trigonal Bi2SrO6 (P-31m) by a calculation of effective masses (r2SCAN on HSE06's structure, without spin-orbit coupling) -> lowest hole effective mass in any crystal direction 3.00 m₀, largest principal effective mass of holes 8.91 m₀, VB1–VB2 splitting at the VBM 0.42 eV, minimum interband spacing to the next-higher band over near-edge electron states 2.30 eV, smallest separation ΔE_min to the next band for near-edge hole states 0.07 eV
orthorhombic AuTlS (Cmcm) by vdW-DF-cx -> E_form -0.2 eV atom⁻¹
AlBPSb (P3m1) by RPBE -> atomic volume 20 Å³/atom
tetragonal Al3AuLa (I4mm), (100) facet by GGA-PBE -> surface formation energy 1.2 J/m²
Pr2BeMnO6 (R-3) by r²SCAN -> bulk elastic modulus 191 GPa
B20 CoSi (P213), at 4.5 GPa by PET-OMAD-S (machine-learned potential) (remark: without LO-TO splitting) -> highest optical phonon frequency at Γ 449 cm-1 [lab value: CoSi (P213) at ambient pressure: highest zone-centre phonon = 420 cm⁻¹ (single crystal, infrared reflectivity)]
tetragonal Ni2CaSi2 (I4/mmm) by GGA-PBEsol -> calculated density 4.768 g/cm3, mean distance to the closest neighbouring atom 2.435 Å, unit cell dimension a 3.937 Å, lattice parameter c 9.604 Å, average of the 18 shortest interatomic distances from the Ca site 3.130 Å [lab value: a = 3.987, c = 9.672 Å (diffraction)]
tetragonal Al2CaNa2Si2B12 (I4/mmm), NSP calculation by r²SCAN -> modulus of rigidity 72 GPa, Young's modulus E 178 GPa
trigonal CuAgSb2 (P-3m1) by PET-OMat-S (machine-learned potential) (remark: without LO-TO splitting) -> highest optical phonon frequency at Γ 168 cm-1
LaMnSnF (P4/nmm) by r2SCAN+rVV10 -> calculated density 6.62 g/cm3, E_compound − E_competing phases 24 meV atom⁻¹, crystal binding energy relative to isolated atoms 4.87 eV atom⁻¹, total DOS at the Fermi energy 0.03 per eV per atom
monoclinic MgSiSe3 (C2/m) by r2SCAN+rVV10 -> atomic volume 25 Å³/atom
orthorhombic MnKO2 (Pna21) by r2SCAN+U -> calculated density 3.44 g/cm3
monoclinic WNbNa2O5N (Pc) by r2SCAN+rVV10 -> calculated density 5.95 g/cm3, E_compound − E_competing phases 21 meV atom⁻¹, crystal binding energy relative to isolated atoms 5.91 eV atom⁻¹
In6NP3Sb2 (P3m1), -2.4% uniaxial strain along [1-100] by rSCAN (remark: doubtful: the k-mesh, or the interpolation on it, may be too coarse) -> D(E) averaged from about 0.4 eV below to about 0.4 eV above EF 0.074 states/eV per atom
rhombohedral Ti2NiCoO6 (R3) by r2SCAN+rVV10 (remark: not the ground state) -> CBM effective mass 2.70 m₀
zinc-blende GaAs (F-43m) by GGA-PBEsol -> unit cell dimension a 5.690 Å, calculated density 5.215 g/cm3, mean distance to the closest neighbouring atom 2.464 Å, average bond length from Ga to its 4 closest atoms 2.464 Å [lab value: a = 5.653 Å (zincblende, 300 K), density = 5.316 g/cm³ (zincblende, 300 K)]